Calculated properties

Compound, Symmetry, Functional, Magnetic moment [μB per atom], experiment
rhombohedral Ta15C13, R-3m, r2SCAN meta-GGA, 0.00, -
trigonal GeSb4Se4, P-3m1, r²SCAN+rVV10, 0.00, -
orthorhombic Co2Y2GeC, Immm, r2SCAN meta-GGA, 0.00, -
VRh2Pt, Ama2, r2SCAN meta-GGA, 0.00, -
orthorhombic Sn3ZnLa4, Pmm2, r2SCAN meta-GGA, 0.00, -
Fr2CrVS4, Fddd, r²SCAN+rVV10, 0.00, -
MgNbRu2, P4/mmm, r2SCAN meta-GGA, 0.00, -
tetragonal EuSe2, I4/mmm, PBEsol+SOC, 2.11, "EuSe2 (tetragonal, I4/mcm): saturation moment per atom = 2.333 μB (single crystal, in a saturating field, 2 K, isothermal magnetisation)"